lanthanum copper aluminum germanide (LaCuAl4Ge2) [R-3m, No. 166] by DFT-r2SCAN => compression modulus 86 GPa
TiSnO4 [Cmmm] by DFT-r2SCAN => compression modulus 221 GPa
euclase (BeAlSiO4(OH)) by PET-OMAD, Reuss's bound at 300 K, on a structure that the potential relaxed and DFT didn't => compression modulus 137 GPa; vs observed: bulk modulus = 159 GPa (euclase, single crystal, isothermal, pressure derivative assumed 4, static compression)
chalcopyrite ZnSiP2 by rVV10 => compression modulus 83 GPa; vs observed: bulk modulus = 97.5 GPa (powder)
WFeSi [F-43m] by DFT-r2SCAN => compression modulus 251 GPa
defect stannite HgIn2Te4 by PBE+D3 => compression modulus 29 GPa; vs observed: bulk modulus = 29.9 GPa (defect stannite, single crystal, 77 K, ultrasonic)
lithium oxide (Li2O) [Fm-3m, No. 225] by DFT (LDA) => compression modulus 94 GPa; vs observed: bulk modulus = 82 GPa (300 K, from elastic constants by inelastic neutron scattering)
sodium oxide (NaO3) [Pcca, No. 54] by r²SCAN+rVV10 => compression modulus 30 GPa
yttrium iridium silicide (Y2IrSi) [Amm2, No. 38] by DFT-r2SCAN => compression modulus 99 GPa
SrSc(PO4)2 [C2/m, No. 12] by DFT-r2SCAN => compression modulus 62 GPa
intermetallic SrCa2Ir [Cmcm, No. 63] by DFT-r2SCAN => compression modulus 28 GPa
intermetallic Sr2PtGa3 [P-6m2, No. 187] by DFT-r2SCAN => compression modulus 56 GPa
HfNb3B4 [Pmm2] by DFT-r2SCAN => compression modulus 252 GPa
InGa5N5As [P3m1] by DFT-PBEsol => compression modulus 138 GPa
intermetallic Y2ScRh3 [P4/mmm, No. 123] by DFT-r2SCAN => compression modulus 126 GPa
Pt7Pd2 [P-62m] by DFT-r2SCAN => compression modulus 246 GPa
cadmium mercury zinc telluride (Cd3Hg2ZnTe6) [P3m1, No. 156] by DFT-PBEsol => compression modulus 43 GPa
intermetallic LaFe3Al2 [P6/mmm, No. 191] by DFT-r2SCAN => compression modulus 95 GPa
Y2TeO6 [P2_12_12_1, No. 19] by DFT-r2SCAN => compression modulus 142 GPa
intermetallic FeBe [P4/mmm, No. 123] by DFT-r2SCAN => compression modulus 159 GPa
scandium hafnium titanium nitride (Sc3HfTi2N6) [C2/m, No. 12] by DFT-r2SCAN => compression modulus 248 GPa
lanthanum palladium platinum silicide (LaPdPtSi2) [P4/nmm, No. 129] by DFT-r2SCAN => compression modulus 143 GPa
Y3Ni3Ga8 [Immm] by DFT-r2SCAN => compression modulus 101 GPa
scandium ruthenium telluride (Sc2RuTe2) [I-42d, No. 122] by DFT-r2SCAN => compression modulus 85 GPa